First-principles data

When Li₃Sn (Fm3̄m) (3 GPa) is calculated with DFT (LDA), the frequency of the lowest Γ-point optical mode (negative values denote imaginary frequencies) is 248.7 1/cm. We ran Boltzmann equation in PET-OMat, on a structure that the potential relaxed and DFT didn't on Mn₃O₈Pb₂ (C2/m) (temperature: 300) and found that its direction-averaged lattice thermal conductivity at room temperature from the phonon BTE with a machine-learning interatomic potential is 4.97 W m-1 K-1, its κ_ph at room temperature along the most thermally conductive direction, from the BTE using a machine learning potential (MLP) is 7.78 W m-1 K-1, its lattice contribution to the thermal conductivity at room temperature, minimized over direction (Boltzmann equation, ML interatomic potential) is 1.62 W m-1 K-1, its ratio of κ_L along the most conductive direction to that along the least conductive at room temperature (Boltzmann transport, ML interatomic potential) is 4.79, its isotopically pure mean κ_L at room temperature (MLIP, BTE) is 4.98 W m-1 K-1 and its mean ratio of phonon linewidth to phonon frequency at room temperature from the Boltzmann equation with MLIP force constants is 1.40 %. We ran r²SCAN+rVV10 on C7H6AgN5 (P21/c) and found that its V_zz at the Ag nucleus is -22.4 ×10²¹ V/m² and its EFG asymmetry parameter η at the Ag site is 0.74. When LiCu3Mn5O12 (P2/m) is calculated with r²SCAN+U, the density is 4.91 g/cm^3 and the energy relative to competing phases is 74 meV atom⁻¹. We ran DFT-r2SCAN on Bi₂O₂Se₃Sr₂ (C2/m) (-3% isotropic strain within the (001) plane) and found that its cell volume per atom is 23.8 Å^3/atom. Experiment gives unstrained Bi2O2Se3Sr2 (P21/c) a volume of 24.33 Å³/atom (295 K, diffraction). We ran rev-vdW-DF2 on 1T-Se₂Sn and found that its cell volume per atom is 26.3 Å^3/atom. In the lab, it shows a volume of 25.74 Å³/atom (diffraction). When Mg4In3 (Immm) is calculated with DFT-r2SCAN (remark: metallic, and in good metals electrons carry most of the heat), the bulk/shear modulus ratio is 2.48, the longitudinal wave speed c_L is 3.93 km/s, the transverse elastic wave velocity v_t is 2.01 km/s, the average acoustic velocity is 2.26 km/s, the Θ_D is 237 K and the κ_ph,min is 0.55 W m-1 K-1. When Ba3Pd6In5 (Immm) is calculated with DFT-r2SCAN, the interband part of Im ε(ω) at a photon energy of 3 eV is 9.9 and the interband part of Im ε(ω) at a photon energy of 5 eV is 4.0.